Simulation summary

When Pt6Bi2As in C2/m is calculated with DFT (r2SCAN), the resistivity times mean free path along worst axis is 22.3 ×10⁻¹⁶ Ω m². When amorphous Ge46Se54 is calculated with r2SCAN with HSE06's shift (remark: a learned potential made the glass), the refractive index at 1550 nm is 3.216. When TiHfCAs in P-6m2 is calculated with DFT-PBEsol (remark: without LO-TO splitting), the highest zone-center phonon is 567 cm⁻¹. We ran DFT (r2SCAN) on tetragonal TiCo2Pt in P4/mmm and found that its density is 11.6 g/cm³. When O_{i} in zinkosite (anhydrous zinc sulfate) is calculated with r2SCAN with HSE06 band edges (remark: By its imaginary polar vibration the perfect crystal would distort at 0 K, and these numbers are for the undistorted form), the transition level above valence band (+2/+1) is 0.97 eV, the transition level below conduction band (+2/+1) is 5.27 eV, the transition level above valence band (+1/0) is 1.42 eV, the transition level below conduction band (+1/0) is 4.81 eV, the transition level above valence band (0/-2) is 3.39 eV and the transition level below conduction band (0/-2) is 2.85 eV. We ran DFT (r2SCAN) on monoclinic Ag2Au2Zn in C2/c and found that its electrons per atom (filled shells, Ag 4d) is 9.9, its band centre from the Fermi level (filled shells, Ag 4d) is -4.86 eV, its electrons per atom (filled shells, Au 5d) is 9.8, its band centre from the Fermi level (filled shells, Au 5d) is -4.56 eV, its electrons per atom (filled shells, Zn 3d) is 10 and its band centre from the Fermi level (filled shells, Zn 3d) is -7.68 eV. We ran DD-RSH-CAM on wurtzite BeO in P63mc and found that its calculated band gap is 11.7 eV. Measurements on it find a band gap of 10.5 eV (wurtzite, approximate value). When tetragonal ZrNi2Si2 in I4/mmm is calculated with DFT (r2SCAN), the rise of the highest Raman-active line for 1% of linear compression is 27.9 cm⁻¹. We ran hybrid DFT (HSE06) on In3SnO6 in R-3 and found that its formation energy is -1.5 eV per atom. When orthorhombic Cr3Au5 in Cmmm (+3% equibiaxial strain in (001), other strain components zero) is calculated with DFT-PBEsol (remark: not the ground state), the magnetic moment is 1.6 μB per atom. We ran DFT (r2SCAN) on orthorhombic RbMoO2F3 in Imma and found that its electron mass (along b) is 3.1 m_e, its electron mass (along a) is 3.1 m_e and its electron mass (along c) is 16 m_e. When orthorhombic DyNiAl2 in Cmcm is calculated with DFT (r2SCAN), the magnetic moment is 1.3 μB per atom. When Cs3Rb2CeF9 in P-3m1 is calculated with DFT (r2SCAN), the mean Bader basin volume (Cs) is 40.3 Å³, the mean Bader basin volume (Rb) is 24.8 Å³, the mean Bader basin volume (Ce) is 15.8 Å³ and the mean Bader basin volume (F) is 19.2 Å³. We ran r2SCAN+rVV10 on orthorhombic Y6BiSe4 in Cmcm and found that its plasma frequency is 2.19 eV, its rms Fermi velocity is 2.98 ×10⁵ m/s, its resistivity times mean free path is 32.9 ×10⁻¹⁶ Ω m², its lowest plasma frequency is 1.92 eV, its highest plasma frequency is 2.34 eV and its resistivity times mean free path along best axis is 29.4 ×10⁻¹⁶ Ω m². When rhombohedral Tl6WO12 in R-3 is calculated with DFT (r2SCAN), the volume is 14 Å³ per atom. We ran DFT (r2SCAN) on tetragonal FeNiIr2 in I-4m2 and found that its formation energy is -0.1 eV per atom. We ran DFT (r2SCAN) on Ga_Si at the NiSi(101)/Si(111) interface (sheet concentration of 0.97×10¹⁴ atoms/cm²) (remark: an idealized interface; this method failed its lab check) and found that its segregation energy (from the interior of Si) is -0.99 eV, its segregation energy (from the interior of NiSi) is -0.43 eV and its shift of the electron barrier (doped less clean) is 0.06 eV. When orthorhombic YB3 in Pmc21 is calculated with DFT (r2SCAN), the shear modulus is 132 GPa and the Young's modulus is 312 GPa. We ran r2SCAN with HSE06 band edges on Cl on O's site in La3Mo4O16F in P-1 (site 2i at 0.45 0.83 0.0, in the growth that favours it most) (remark: further charges may be stable) and found that its formation energy with Fermi level in mid gap is 0.77 eV. When the (101) surface of Ho6Co2Al in Immm (ending in half a plane of Al over Co) is calculated with DFT (r2SCAN), the outer atoms move out from slab middle (Al) is -0.36 Å. When monoclinic Ta3Nb2V in C2/m is calculated with DFT (r2SCAN), the formation energy is 0.0 eV per atom. We ran DFT (r2SCAN) on half-Heusler MnPtSn in F-43m and found that its bulk modulus is 115 GPa. We ran DFT (r2SCAN) on hexagonal Al7B16 in P6/mmm (spin-unpolarized) and found that its density is 3.03 g/cm³, its cohesive energy is 5.46 eV/atom and its states at Fermi level is 0.086 per eV per atom. We ran r2SCAN+rVV10 on trigonal Ti2O(01-11) deposited on hexagonal GdInO3(11-20) (remark: this method failed a lab check: work of separation) and found that its work of separation is 2.41 J/m². We ran r2SCAN with HSE06 band edges on Pb_{Bi} in chekhovichite (Bi2Te2O5(TeO3)2) (4e site at (0.35, 0.61, 0.92), most favorable growth conditions for the defect) (remark: further charges may be stable) and found that its formation energy with Fermi level at valence band top (charge -1) is 2.08 eV. When BaAuSn3 in I4mm (-3% biaxial strain in the (001) plane) is calculated with DFT-PBEsol, the volume is 27 Å³ per atom. Experimentally, unstrained BaAuSn3 (I4mm) has a volume of 27.75 Å³/atom (293 K, diffraction). When the (010) surface of Sc3AsSe2 in C2/m (11.5 Å film) is calculated with PET-MAD-S 1.6 (machine-learned potential), the surface energy is 1.3 J/m². When tetragonal Zr2FePd9 in P4/mmm is calculated with DFT (r2SCAN), the elastic constant (C11) is 268 GPa, the elastic constant (C12) is 141 GPa, the elastic constant (C13) is 145 GPa, the elastic constant (C33) is 263 GPa, the elastic constant (C44) is 105 GPa and the elastic constant (C66) is 100 GPa. We ran r2SCAN+D3(BJ) on V_{W} (q = 0) (next to 4 Ti and 4 W) in orthorhombic TiW in Pmmn (32-atom supercell) and found that its density of states within about 0.4 eV of the Fermi level is 1.106 states/eV per atom. When Ba4Fe2S4I5 in I4/m is calculated with DFT (r2SCAN) (remark: the magnetic order is undecided), the magnetic moment is 0.0 μB per atom. When triclinic K4MnRu4(CO3)8·8H2O in P-1 is calculated with r2SCAN+U+rVV10, the electron density of states mass is 13 m_e, the effective density of conduction states at 300 K is 1.2e+21 per cm³, the distance to the next conduction band of its spin is 0.07 eV, the distance to the conduction bottom of the other spin is 1.81 eV, the hole mass is 40 m_e and the hole density of states mass is 11 m_e. When NiAs-type CuSn is calculated with PBEsol + spin-orbit coupling, the plasma energy is 8.1 eV, the root mean square Fermi speed is 1.20 ×10⁶ m/s, the coupling weighted logarithmic mean phonon energy is 11 meV, the coupling weighted root mean square phonon energy is 14 meV, the lambda times mean square phonon energy is 60 meV² and the phonon energy below which half of lambda lies is 12 meV.